Calculated properties

Bi2TeO6 (P21/c); GGA-PBEsol; calculated E_g (direct): 1.56 eV
WRu2Al (Fm-3m); MACE-MPA-0 (machine-learned potential); cell volume per atom: 14.2 Å3/atom
P-AuBr; HSE; calculated bandgap: 2.59 eV
CoRh3O6 (P21); r²SCAN; mass density: 7.97 g/cm³; decomposition energy ΔE_d (compound minus competing phases): 40 meV/atom; cohesive energy of the solid: 4.78 eV/atom
AgAsS2 (Cc); r²SCAN; mass density: 4.80 g/cm³; cohesive energy of the solid: 3.06 eV/atom [observed: AgAsS2 (smithite, C2/c): density = 4.88 g/cm³]
K2Ge4O7 (R-3m); r²SCAN; net magnetic moment μ: 0.00 μ_B/atom
BaSrC4 (C2); at 0 K, r2SCAN; largest linear electro-optic coefficient at constant strain: 0.84 pm/V; constant-strain EO figure of merit n³r in the most favorable direction: 5.6 pm/V; highest ratio of constant-strain n³r to relative permittivity along the field: 0.60 pm/V
MnTcCl6 (P312); r2SCAN+U; formation energy from the elements: -1.25 eV/atom
Cs5CoCl5F3 (P4mm); r²SCAN; mass density: 4.08 g/cm³; decomposition energy ΔE_d (compound minus competing phases): 43 meV/atom; cohesive energy of the solid: 3.45 eV/atom
BiTaSe2 (P-6m2); r2SCAN+rVV10; cell volume per atom: 23.9 Å3/atom
PbThCl6 (R-3); GGA-PBE; cell volume per atom: 34.9 Å3/atom
hexagonal diamond Si (P63/mmc); GGA-PBE (remark: without LO-TO splitting); highest phonon wavenumber at q = 0 (without LO–TO splitting): 498 cm⁻¹ [observed: highest zone-centre phonon = 516 cm⁻¹ (4-layer polytype, powder, Raman at room temperature)]